DFT results

natisite-type lithium titanium silicate was studied in DFT-PBE, where its ρ equals 3.00 g cm⁻³, its energy relative to the most stable decomposition products equals -10 meV atom⁻¹ and its cohesive energy equals 5.90 eV per atom.

Within DFT-PBEsol, a neutral Fe vacancy in FeCr2O4 (space group Fd-3m) (28-atom cell) is found to have an electronic density of states near the Fermi level (within about 0.4 eV) of 0.391 states/eV per atom, a spin polarization near the Fermi level of 98.43 %, a M_tot per cell of 10 μ_B and a maximum site-projected spin moment of 3.239 μ_B.

Within DFT (r2SCAN), orthorhombic tungsten aluminum boride (WAlB) (space group Cmcm, no. 63) is found to have a resistivity ρ at 300 K of 19.8 μΩ·cm.

Within a learned potential, which relaxed it where DFT didn't, hexagonal ZrCuSn (space group P6₃mc, no. 186) is found to have a V (MLIP-relaxed) of 18.37 Å³/atom, an E_form (relaxed and evaluated with an ML potential) of -0.475 eV per atom and a ML-potential energy above competing phases at the potential's own optimised structure of 8 meV atom⁻¹.

Within DFT-PBEsol, 2H-silicon is found to have a lowest zone-center optical phonon frequency (negative if imaginary) of 93.43 cm-1, an average lattice thermal conductivity at 300 K of 95.82 W m-1 K-1, a lattice thermal conductivity κ_⊥ (normal to c) at 300 K of 101.4 W m-1 K-1, a κ_ph ∥ c at 300 K of 84.66 W m-1 K-1 and an orientation-averaged phonon thermal conductivity at 300 K for isotopically pure material of 100.3 W m-1 K-1. When Si (Fd-3m) is measured, the thermal conductivity is 150 W/(m K) (bulk). When Si (diamond, Fd-3m) is measured, the thermal conductivity is 148 W/(m K) and the thermal conductivity is 1.45 W/(cm K) (300 K).

monoclinic cobalt metavanadate was studied in DFT (r2SCAN), where its ρ equals 4.24 g cm⁻³ and its cohesive energy equals 5.70 eV per atom.

Within hybrid DFT (HSE06), hexagonal LiMn₄GaSe₆ (space group P6₃, no. 173) is found to have a net spin moment of 0.00 μB per atom.

Within PET-MAD-S 1.6 (machine-learned potential), LaRuSi (space group P4/nmm) is found to have an E_form of -0.83 eV per atom.

orthorhombic rubidium hypophosphite (RbH₂PO₂) (space group Imm2, no. 44) was studied in hybrid DFT (HSE06), where its theoretical bandgap energy equals 6.22 eV.

Within DFT (r2SCAN), triclinic TaNb₃O₁₀ (space group P1, no. 1) (remark: without LO-TO splitting) is found to have a highest-frequency Γ mode without LO–TO splitting of 942 cm-1.

Within r2SCAN+rVV10, rhombohedral actinium oxychloride (AcOCl) (space group R3̄m, no. 166) is found to have a ρ of 6.27 g cm⁻³, an energy relative to the most stable decomposition products of 168 meV atom⁻¹ and a cohesive energy of 6.09 eV per atom. Experimentally, AcOCl (tetragonal, P4/nmm) has a density of 7.23 g/cm³.

Cu5TeCl3 (space group R3m) was studied in r2SCAN+rVV10, where its net spin moment equals 0.00 μB per atom.

orthorhombic antimony selenide (Sb₂Se₃) (space group Pnma, no. 62) ((100)-plane biaxial strain: +2.25%, cell clamped out of plane) was studied in HSE06@PBE, where its theoretical lowest direct band-gap energy E_dir equals 1.302 eV. Experimentally, unstrained Sb2Se3 (orthorhombic, Pnma) has a smallest direct gap of 1.17 eV (298 K).

Within DFT (r2SCAN), B20 cobalt monosilicide (space group P2₁3, no. 198) (NM calculation) is found to have a B_0 of 247 GPa. Measurements on CoSi (P213) find a bulk modulus of 207 GPa.

Within DFT (r2SCAN), hexagonal LiScSi (space group P6̄2m, no. 189) is found to have a net spin moment of 0.00 μB per atom.

Within revPBE, wurtzite silicon carbide (uniaxial strain ε = -1.2% along [0001]) is found to have a volume of 10.6 Å³/atom. Experiment gives unstrained SiC (P63mc) a volume of 10.34 Å³/atom (diffraction).

Within G0W0 from r2SCAN, smithsonite (ZnCO3) (space group R-3c) is found to have a G0W0-corrected r2SCAN minimum direct band gap of 7.90 eV and an energy of the minimum direct gap above E_g in r²SCAN-based G₀W₀ of 0.97 eV.

trigonal SrAlSiH (space group P3m1, no. 156) was studied in r2SCAN, of the electrons alone, at long wavelengths, where its refraction index equals 3.359 and its birefringence δ equals 0.356.

Within r2SCAN+rVV10, rhabdophane-type lanthanum phosphate is found to have a ρ of 4.01 g cm⁻³, an energy relative to the most stable decomposition products of 63 meV atom⁻¹ and a cohesive energy of 6.48 eV per atom. When LaPO4 (monazite, P21/c) is measured, the density is 5.08 g/cm³ (calculated from cell).

Within DFT-PBEsol, bcc tungsten is found to have an electronic density of states near the Fermi level (within about 0.4 eV) of 0.469 states/eV per atom, a G_VRH of 158.2 GPa, a polycrystalline Young's modulus (Hill) of 408.9 GPa, an elastic tensor component C11 of 551.4 GPa, an elastic tensor component C12 of 216.8 GPa and an elastic tensor component C44 of 152.3 GPa. Measurements on it find a shear modulus of 150 GPa, a Young's modulus of 415 GPa (polycrystal, annealed, 99.5 wt% W), a C11 of 523 GPa (bcc, single crystal, 298 K), a C12 of 198 GPa (cubic, single crystal, 293 K) and a C44 of 151.5 GPa (single crystal).

orthorhombic Li₅S₂Cl (space group Imm2, no. 44) was studied in DFT (r2SCAN), where its net spin moment equals 0.00 μB per atom.

rhombohedral cesium chlorochromate (CsCrO₃Cl) (space group R3m, no. 160) was studied in DFT-PBE, where its volume equals 31.1 Å³/atom.

Within DFT-PBE, trigonal Al₂InN₃ (space group P3̄m1, no. 164) (remark: doubtful) is found to have a direction-averaged hole mass m_h (harmonic mean) of 0.685 m_0.

Within DFT-PBEsol, rock-salt tantalum carbide is found to have a cell parameter a of 4.439 Å, a ρ of 14.65 g cm⁻³, an average nearest-neighbor distance of 2.219 Å, a shortest bond length from Ta to its first coordination sphere of 2.219 Å and a longest Ta bond length in the first coordination shell of 2.219 Å. In the lab, it shows a = 4.454 Å (cubic) and a density of 14.3 g/cm³ (298 K).